Computed values

Ca2IrGe3 (space group Fmmm) by r2SCAN → density of states at the Fermi level with spin-orbit coupling 0.53 per eV per atom
Tl5NpSe4 (space group C2/m) by r²SCAN+rVV10 → saturation magnetization 0.15 T, spin polarization ratio at the Fermi level 48 %
K2NiF4-type Sr2TiO4(001)–Pd(001) interface by r²SCAN+rVV10 with HSE06 band edges → n-type Schottky barrier height 1.29 eV
TiTaN (space group P3m1) by r2SCAN (remark: metallic, and in good metals electrons carry most of the heat) → Wiedemann–Franz electronic thermal conductivity at 300 K 38 W m⁻¹ K⁻¹, K/μ 1.87, compressional wave velocity 6.37 km/s, speed of sound (transverse waves) 3.56 km/s, average sound velocity 3.96 km/s, Debye temperature TD 505 K, minimal lattice thermal conductivity (k_min) 1.4 W m⁻¹ K⁻¹
CsMgPdCl6 (space group C2) by r²SCAN+rVV10 → depth of the other spin channel's band edge below the valence band maximum 0.98 eV, CBM offset between the two spin channels 0.18 eV
Fm-3m BaS(100) on Fm-3m PbTe(100) by r²SCAN+rVV10 with HSE06 band edges → valence band offset ΔEv (positive if lower in PbTe) -1.87 eV
C4H5N3O2 (space group P1), at p = 1 GPa by HSE06+D3 → atomic volume 9.0 Å³/atom; vs experimental value: C4H5N3O2 (P1) at ambient pressure: volume 9.69 Å³/atom (105 K, diffraction)
Tl2PbZrSe4 (space group C2/c) by G₀W₀@r²SCAN (with r²SCAN's spin-orbit coupling added) → calculated lowest direct G₀W₀ quasiparticle gap including SOC 1.90 eV, calculated Eg,dir − Eg (G0W0+SOC) 0.75 eV